Computed values

Cs3Tl2In (C2/m) / DFT-PBE / formation energy from the elements: -0.14 eV atom⁻¹
TlLuS2 (R-3m) / DFT-PBEsol / mass density: 7.661 g/cm3 / avg. NN distance r_NN: 2.795 Å / a-axis length: 3.875 Å / unit-cell edge length c: 22.18 Å / mean Lu-site bond distance (CN = 6): 2.674 Å; vs experimental value: a = 3.98, c = 22.59 Å (alpha-NaFeO2 type)
Rb2SeI2Cl4 (I4/m) / DD-RSH-CAM with spin-orbit coupling / computed smallest vertical gap relative to the band gap E_g, both from DD-RSH-CAM: 0.23 eV
CsIrO4 (C2/c) / DFT-HSE06 / computed bandgap: 1.88 eV
MgPd2Ag (I4/mmm) / DFT-r2SCAN / mass density: 9.06 g/cm3 / crystal binding energy relative to isolated atoms: 3.64 eV atom⁻¹ / D(E_F): 0.28 per eV per atom
Th4Si3Te2 (P-3m1) / r²SCAN, from the Fermi surface / mean free-carrier plasma frequency ω_pl: 3.58 eV
Mg6NiGa2 (P-62m), no spin / DFT-r2SCAN / V/N: 18.5 Å^3/atom
HfOBr2 (Imm2) / DFT-r2SCAN / V/N: 25.7 Å^3/atom
CaN2 (I4/mmm) / r²SCAN+rVV10 / photon-energy span of the optically clear window above the lowest-lying plasmon mode: 0.71 eV / width of the photon-energy range with indefinite permittivity: 0.34 eV / metric chroma (C*): 2 / lightness index L*: 96 / CIELAB a*: -1 / color coordinate b*: 2
FeVO4 (iron vanadate) (Cc) / r²SCAN+U / max. AM spin splitting: 0.58 eV / avg. altermagnetic splitting ΔE_avg: 0.087 eV / stabilization energy of the best altermagnetic state over the best non-altermagnetic state: 7.6 meV per magnetic atom
NbNi6Al (Pmm2) / DFT-r2SCAN / net magnetic moment μ: 0.00 μ_B/atom
IrSbTe (P2_13), start: r²SCAN / G0W0@r²SCAN / smallest direct quasiparticle gap from G0W0 on top of r2SCAN: 1.61 eV / difference between the direct and fundamental band gaps (G0W0 from r2SCAN): 0.54 eV
BaHfCo4Si4 (P4/mmm) / DFT-r2SCAN / mass density: 7.02 g/cm3 / decomposition energy ΔE_d (compound minus competing phases): 50 meV atom⁻¹ / crystal binding energy relative to isolated atoms: 5.11 eV atom⁻¹ / D(E_F): 0.50 per eV per atom
CaPdP (P63/mmc) / r²SCAN, for the best-conducting or the mean polarisation / lowest plasmon energy for the electric field along the most conductive direction or averaged over directions: 3.63 eV
TaMoS4 (Pmmn), freestanding sheet, 2 layers / r²SCAN+rVV10 / cleavage energy: 0.40 J/m^2
Li2CdSn (F-43m) / DFT-r2SCAN / mass density: 5.25 g/cm3 / decomposition energy ΔE_d (compound minus competing phases): -21 meV atom⁻¹ / crystal binding energy relative to isolated atoms: 2.23 eV atom⁻¹ / D(E_F): 0.04 per eV per atom
Rb3Mg2Br4F7 (I4/mmm) / r²SCAN+rVV10 / mass density: 3.89 g/cm3 / crystal binding energy relative to isolated atoms: 3.75 eV atom⁻¹
LuV2B6 (P6/mmm) / DFT-r2SCAN / compression modulus: 250 GPa
Tl2Si4O9 (P6_3/m) / DFT-r2SCAN / m*_DOS,e: 1.25 mₑ / electron effective mass in the lightest direction: 0.33 mₑ / m*_e along the heaviest axis: 2.18 mₑ / splitting between the lowest and next conduction bands at the conduction band minimum: 0.98 eV / DOS effective mass m_d* for holes: 2.82 mₑ / smallest principal effective mass of holes: 1.25 mₑ
Ir2Sn3Bi3 (R-3) / DFT-r2SCAN / mass density: 10.33 g/cm3 / decomposition energy ΔE_d (compound minus competing phases): 148 meV atom⁻¹ / crystal binding energy relative to isolated atoms: 3.90 eV atom⁻¹ / D(E_F): 0.61 per eV per atom
InGa7Se4S4 (Cm), +1% uniaxial strain along [010] / PBE+D3 / V/N: 24.6 Å^3/atom
rocksalt scandium monoselenide / DFT-PBEsol (remark: without LO-TO splitting) / highest optical phonon frequency at Γ: 246 cm^-1
cristobalite-like boron phosphate, +2% biaxial strain in the (100) plane / MACE-MPA-0+D3(BJ) (machine-learned potential) / V/N: 11.0 Å^3/atom; vs experimental value: unstrained BPO4 (I-4): volume 10.38 Å³/atom (diffraction)
LaRh2Sn2 (P4/nmm) / DFT-r2SCAN / mass density: 8.86 g/cm3 / decomposition energy ΔE_d (compound minus competing phases): -19 meV atom⁻¹ / crystal binding energy relative to isolated atoms: 5.08 eV atom⁻¹ / D(E_F): 0.63 per eV per atom
Ti2Li (P6_3/mmc) / DFT-r2SCAN (remark: doubtful: it relaxed to a cell whose proportions differ from the given one's by over 8%) / formation energy from the elements: 0.39 eV atom⁻¹
Sc2NS (P6_3/mmc) / DFT-r2SCAN / resistivity ρ at 300 K: 27.3 micro-ohm cm
AlB2-type scandium diboride, at 10 GPa / PET-OMAD-S (machine-learned potential) / compression modulus: 210 GPa; vs experimental value: ScB2 (P6/mmm): bulk modulus 196 GPa (powder, high-pressure X-ray diffraction)
Fe4Mo3O13 (P1) / r²SCAN+U / largest atom-resolved magnetic moment: 3.32 Bohr magnetons / saturation magnetisation μ_0M_s: 0.00 T / energy change from FM to the most stable non-FM ordering: -11 meV per magnetic atom
Zn2H3(BF4) (C2) / HSE06+D3 / computed bandgap: 5.42 eV
ordered Ta0.5Nb0.5Mo (Fm-3m) / DFT-PBEsol / resistivity ρ at 300 K: 4.2 micro-ohm cm
CoSi (cobalt monosilicide) (P6_3/mmc), started as NiAs type / DFT-PBEsol / compression modulus: 199 GPa; vs experimental value: CoSi (P213): bulk modulus 207 GPa
ordered ZrI1.5Cl0.5 (Cm) / DFT-r2SCAN / V/N: 32.1 Å^3/atom